Computed values

CaPrO(BO3) (Pnma) by hybrid DFT (HSE06) (remark: 4f levels left out) => calculated band gap 5.5 eV
Y4Zr3O12 (P-1) by hybrid DFT (HSE06) => bulk modulus in HSE06 170 GPa, shear modulus in HSE06 84 GPa, Young's modulus in HSE06 216 GPa
BaPd7ClF15 (R3) by r2SCAN0 => energy of formation -1.9 eV/atom
MoNiP8 (P-31c) by DFT (r2SCAN) => volume 15 Å³/atom; vs lab value: volume 14.63 Å³/atom (diffraction)
a-O-Hf-Si (16.7 at.% Hf and 16.7 at.% Si, balance O) by r2SCAN+rVV10 (remark: a learned potential made the glass) => harmonic heat capacity (500 K) 0.462 J/(g K), harmonic heat capacity (600 K) 0.485 J/(g K)
V6O7F5 (P1) by r2SCAN+U => volume 11 Å³/atom
ScNbCo2Bi2 (Pmn2_1) by HSE06 + SOC => undoped Seebeck coefficient (600 K) 73 μV/K
HfPdCuZn (F-43m) by DFT (r2SCAN) => reflectance (450 nm) 35 %, reflectance (550 nm) 36 %, reflectance (633 nm) 59 %, reflectance (650 nm) 61 %